Simulation summary

Q: What does r²SCAN give for P3Rh4TiY2 (space group P-4m2)?
A: The calculated energy gap is 0.00 eV.

Q: What does r²SCAN give for the (100) surface of YBO3 (space group Cmcm) (ending in YBO3 over O, from the bulk band edges)?
A: The surface EA is 0.59 eV.

Q: What does r²SCAN give for Ta4GeSi (space group P4/mcc)?
A: The incompressibility is 221 GPa.

Q: What does HSE06 give for Re on Hf's site in amorphous HfSiO4 (mean over sites) (remark: this method failed its lab check; a learned potential made the glass)?
A: The (+3/+2) level relative to the valence band maximum is 1.14 eV, the (+3/+2) level's depth below the conduction band minimum is 4.80 eV, the (+2/+1) level relative to the valence band maximum is 2.19 eV, the (+2/+1) level's depth below the conduction band minimum is 3.75 eV, the (+1/0) level relative to the valence band maximum is 2.80 eV and the (+1/0) level's depth below the conduction band minimum is 3.14 eV.

Q: What does r2SCAN-L give for trigonal lithium hexafluorozirconate?
A: The V/N is 10.8 Å^3/atom.
Measurements on it find a volume of 11.09 Å³/atom (diffraction).

Q: What does r²SCAN give for Al2Ga2In3Sb7 (space group R3m)?
A: The V/N is 31.7 Å^3/atom.

Task: estimate the optB88-vdW result for the (010) surface of FeIr4Rh3 (space group C2/m) (5.4 Å film) (remark: doubtful: it includes the strain energy of another functional's geometry).
Answer: surface energy γ 3.17 J/m^2

Task: estimate the r²SCAN result for LaFeRu (space group Imma).
Answer: number of 4d electrons per ruthenium atom in filled states 7.4 and band center ε_4d − E_F of occupied Ru states -1.89 eV

Q: What does r²SCAN give for ClO4RuSr (space group P-1)?
A: The V/N is 19.0 Å^3/atom.

Q: What does r2SCAN+rVV10 give for chromium on the titanium site in 1T-titanium(IV) sulfide (1 out of 9) (remark: doubtful: the moment doesn't fit the electron count, so bands are partly filled on this k-mesh)?
A: The net spin magnetic moment per cell is 2.742 μ_B and the largest atomic spin magnetic moment is 2.677 μ_B.

Q: What does r2SCAN + SOC give for CaF8Na2Th (space group I-4m2)?
A: The spin-splitting energy ΔE (VB) is 0.00 meV and the conduction-electron spin splitting is 15 meV.

Task: estimate the r²SCAN result for HfKTe2 (space group R3m).
Answer: lattice parameter a 4.135 Å, lattice parameter c 25.26 Å, crystallographic density D_x 6.298 g/cc, nearest-neighbor distance averaged over all atoms 3.054 Å and mean interatomic distance between hafnium and its 6 nearest neighbouring atoms 2.926 Å

Task: estimate the r²SCAN result for the O 1s core level of manganese selenate (space group Cmcm) (reference: IrO2, in space group 136).
Answer: binding energy with respect to the top of the valence band 530.73 eV, BE shift 0.73 eV, ΔBE (initial-state contribution) -1.21 eV and final-state part of the XPS binding energy shift 1.94 eV

Task: estimate the HLE17 result for CaMgN4Si2 (space group I-4).
Answer: calculated min. direct gap 4.551 eV

Q: What does r²SCAN give for CaN4Sr2U (space group P2/m)?
A: The distance to the convex hull is 24 meV per atom, the cohesive energy E_c is 5.12 eV per atom, the crystallographic density D_x is 6.50 g/cc and the ΔH_f (incl. SOC) is -1.361 eV per atom.

Q: What does r²SCAN give for sodium aluminium sulfate (space group C2/m)?
A: The elastic tensor component C44 is 35.9 GPa, the elastic tensor component C55 is 21.6 GPa, the elastic tensor component C66 is 56.8 GPa, the elastic tensor component C15 is -9.5 GPa, the elastic tensor component C25 is -10.8 GPa and the elastic tensor component C35 is -7.8 GPa.